{"formula": "C₄H₁₀Cl₄HfSe₂", "sg": "P2₁, no. 4", "xc": "r2SCAN+rVV10", "mean atomic volume [Å³/atom]": 14.7, "expt.": "volume 14.99 Å³/atom (120 K, diffraction)"}
{"formula": "CsO₃₂RbSb₂Te₆Zn₈", "sg": "P2, no. 3", "xc": "r2SCAN meta-GGA", "mean atomic volume [Å³/atom]": 13.2}
{"formula": "CoF₆Li₆O", "sg": "C2/m, no. 12", "xc": "r2SCAN+U", "mean atomic volume [Å³/atom]": 8.4}
{"formula": "S₃₈Ta₇V₁₂W", "sg": "P3, no. 143", "xc": "r2SCAN meta-GGA", "mean atomic volume [Å³/atom]": 19.4}
{"formula": "B₆IrY₂", "sg": "Pbam, no. 55", "xc": "r2SCAN meta-GGA", "mean atomic volume [Å³/atom]": 10.7}
{"formula": "PbSe₅Sn₄", "sg": "I4/m, no. 87", "case": "+2.4% uniaxial strain along [100]", "xc": "PET-MAD-S 1.6 (machine-learned potential)", "mean atomic volume [Å³/atom]": 28.2}
{"formula": "Hg₃Mg₃S₄Se₂", "sg": "P3m1, no. 156", "xc": "r2SCAN0", "mean atomic volume [Å³/atom]": 25.1}
{"formula": "PtCu6Al", "sg": "P-6m2", "xc": "DFT (PBEsol)", "mean atomic volume [Å³/atom]": 12.2}
{"formula": "CrPtPdNi", "sg": "P2/m", "case": "+1.6% biaxial strain in the (010) plane", "xc": "SevenNet-l3i5 (machine-learned potential)", "mean atomic volume [Å³/atom]": 13.8}
{"formula": "LiNaPRb", "sg": "R3m, no. 160", "xc": "r2SCAN+rVV10", "mean atomic volume [Å³/atom]": 28.1}
{"formula": "CeRb₂Se₄Th", "sg": "P2/m, no. 10", "xc": "r2SCAN+rVV10", "mean atomic volume [Å³/atom]": 32.2}
{"formula": "Ba4Sn3O10", "sg": "I4/mmm", "xc": "r2SCAN meta-GGA", "mean atomic volume [Å³/atom]": 15.1}
{"formula": "Ca2LaSbO6", "sg": "P21/c", "xc": "r2SCAN meta-GGA", "mean atomic volume [Å³/atom]": 14.0}
{"formula": "BaCs₂O₇P₂", "sg": "P2₁/c, no. 14", "xc": "r2SCAN meta-GGA", "mean atomic volume [Å³/atom]": 18.8, "expt.": "volume 18.54 Å³/atom (296 K, diffraction)"}
{"formula": "AgF₆Mg₂", "sg": "C2/m, no. 12", "xc": "r2SCAN meta-GGA", "mean atomic volume [Å³/atom]": 12.1}
{"formula": "GeSSe", "sg": "P1̄, no. 2", "xc": "r2SCAN+rVV10", "mean atomic volume [Å³/atom]": 26.7}